DFT results

compound; space group; system; expt.; method; remark; result
triclinic Sb17S27; P1, triclinic; -; -; r²SCAN+rVV10; -; DOS at the Fermi level 0.22 per eV per atom
trigonal IrCu3Al6; P3m1, trigonal; -; -; WC; doubtful: it includes the strain energy of another functional's geometry; ΔEf -0.40 eV per atom
A15 V3Sb; -; -; -; DFT (r2SCAN); -; "superconducting energy gap 0.19 meV; relative spread of the superconducting gap 66 %; London magnetic penetration depth 130 nm; ξ 150 nm; phonon-enhanced Sommerfeld coefficient 6.4 mJ/(K² mol of formula units); spin-summed Fermi-level DOS 0.46 per eV per atom"
monoclinic Al2O3; P21/m, monoclinic; -; -; DFT (r2SCAN); -; "mean Bader basin volume V_Bader of Al 3.4 Å³; mean Bader basin volume V_Bader of O 14.7 Å³"
orthorhombic Mg2(SeO3)F2; Pnma, orthorhombic; -; -; DFT (r2SCAN); -; "K/G 1.46; compressional wave velocity 6.29 km s⁻¹; vt 3.76 km s⁻¹; mean acoustic wave velocity 4.16 km s⁻¹; θD 545 K; minimal lattice thermal conductivity (k_min) 1.5 W m-1 K-1"
orthorhombic MgTa2S4; Imm2, orthorhombic; substitutional nitrogen on the sulfur site (4-fold site), 1 in 20; -; hybrid DFT (HSE06); -; "calculated widest band gap in the vicinity of the Fermi level 0.402 eV; calculated energy of the lowest unoccupied state relative to the highest occupied state 0.000 eV"
tetragonal MgIn3Bi2; I41/amd, tetragonal; -; -; r²SCAN+rVV10; -; "ε1 at 633 nm -15; imaginary part of the relative permittivity at 633 nm 30"
RbY(TeO3)2; Pnma; -; volume = 17.90 Å³/atom (298 K, diffraction); revTPSS; -; cell volume per atom 18.6 Å3/atom
ilmenite-type CaSnO3 (01-12) surface; -; outermost layer O, subsurface O and Ca, from the bulk band edges; CaSnO3 (Pnma): surface ionisation energy = 8.207 eV (film, 17 nm, in situ UPS); DFT (r2SCAN); -; surface IP 6.18 eV
MgGaCrS4; Imma; at 300 K; -; DFT (r2SCAN); -; "lattice thermal conductivity κL of an individual 100 nm crystallite along the a axis 3.5 W m-1 K-1; lattice thermal conductivity along the b axis within a single 100 nm grain 3.8 W m-1 K-1; κL along c in a single 100 nm grain 3.4 W m-1 K-1"
tetragonal SrCa14La; P4/mmm, tetragonal; -; -; DFT (r2SCAN); -; bulk modulus K 18 GPa
tetragonal La2Ir3PtSi4; P-4m2, tetragonal; -; -; DFT (r2SCAN); -; "ε1 at 633 nm -4.4; imaginary part of the relative permittivity at 633 nm 13"
monoclinic Sn2O3; C2/m, monoclinic; +2% biaxial strain in the (001) plane; -; r²SCAN+D3(BJ); -; lowest zone-center optical phonon frequency (negative if imaginary) 58.72 cm^-1
CoPt(001) on top of WO3(001); -; -; -; r²SCAN+rVV10; this method failed a lab check: work of separation; W_sep 1.60 J/m2
sarabauite CaSb10O10S6 (001) surface; -; outermost layer O, subsurface S, from the bulk band edges; -; DFT (r2SCAN); -; surface IP 5.88 eV
HfZrCuZn; P4mm; -; -; DFT (r2SCAN); -; "ρλ figure of merit along the worst transport axis 21.4 ×10⁻¹⁶ Ω m²; transport spin polarization Pt -14 %"
monoclinic SrAgP2O7; P21/c, monoclinic; -; -; DFT (r2SCAN); -; "ΔE_hull 0.0 meV/atom; cohesion energy 5.16 eV per atom; mass per unit volume 4.18 g cm⁻³"
monoclinic Ba2CdB2O6; C2/m, monoclinic; +3% uniaxial strain along [010], other dimensions held; -; r²SCAN+rVV10; -; calculated band gap 3.90 eV
monoclinic Ca4LaAg2; P21/m, monoclinic; -; -; DFT (r2SCAN); -; "Ca 3d contribution to N(EF) in states per eV per Ca atom 0.53; La 5d contribution to N(EF) in states per eV per La atom 1.87; La 4f contribution to N(EF) in states per eV per La atom 0.12; Ag 4d contribution to N(EF) in states per eV per Ag atom 0.030"
tetragonal CuHg2AlSe4; I-4, tetragonal; holes; -; HSE06 with spin–orbit coupling; -; "Seebeck coefficient α for a doping density of 1e+18/cm³ at room temperature 511 μV/K; Seebeck coefficient α for a doping density of 1e+19/cm³ at room temperature 316 μV/K; Seebeck coefficient α for a doping density of 1e+20/cm³ at room temperature 148 μV/K; Seebeck coefficient α for a doping density of 1e+21/cm³ at room temperature 59 μV/K"
rhombohedral BaZn2Al; R-3m, rhombohedral; neutral aluminum-on-zinc antisite, 32-atom cell; -; DFT (r2SCAN); -; density of states N(E) averaged over approximately EF ± 0.4 eV 0.584 states/eV per atom
TmAu(110) on top of Sc5Ge3(10-10); -; -; -; r²SCAN+rVV10; -; "W_sep 2.16 J/m2; smallest cross-interface atomic separation 2.61 Å; contact potential Vc -0.975 eV"
trigonal Rb3AgPb2F9; P-3m1, trigonal; -; -; DFT (r2SCAN); -; "lead 6p occupation number per atom 0.7; Pb 6p-band center vs. EF (occupied states) -4.84 eV; fluorine 2p occupation number per atom 5.7; F 2p-band center vs. EF (occupied states) -3.95 eV"
SrCuO2; Cmcm; -; -; PET-OMat-S (machine-learned potential); -; lowest zone-center optical phonon frequency (negative if imaginary) 82.80 cm^-1